Computed values

In experiments on WB (I41/amd), the bulk modulus is 381 GPa (powder, radial X-ray diffraction in a diamond anvil cell to 36 GPa). r2SCAN predicts that beta-WB (space group Cmcm) has a bulk modulus of 361 GPa. Experimentally, Tl (P63/mmc) has a bulk modulus of 36.4 GPa (isothermal). r2SCAN+D3 gives Tl (space group P63/mmc) a bulk modulus of 35 GPa. r2SCAN predicts that La2Ir3Ge (space group R-3m) has a bulk modulus of 157 GPa. r2SCAN predicts that BaAgSeF (space group P4/nmm) has a bulk modulus of 53 GPa. r2SCAN gives Nb3Te2 (space group P21/m) a bulk modulus of 91 GPa. r2SCAN predicts that intermetallic Y3NbPd12 (space group P4/mmm) has a bulk modulus of 152 GPa. r2SCAN gives X2-Sc2SiO5 (space group C2/c) a bulk modulus of 134 GPa. SevenNet-l3i5 (machine-learned potential) gives MgCd3S4 (magnesium cadmium sulfide) (space group R-3m) a bulk modulus of 72 GPa. r2SCAN+rVV10 predicts that InPTe4 (space group P-42c) has a bulk modulus of 16 GPa. PET-OMAD-S (machine-learned potential) gives CaBeSbH (space group P3m1) a bulk modulus of 54 GPa. r2SCAN predicts that HfZr2In (space group P4/mmm) has a bulk modulus of 103 GPa. PBEsol predicts that BaMg2S3 (barium magnesium sulfide) (space group P-3m1) has a bulk modulus of 63 GPa.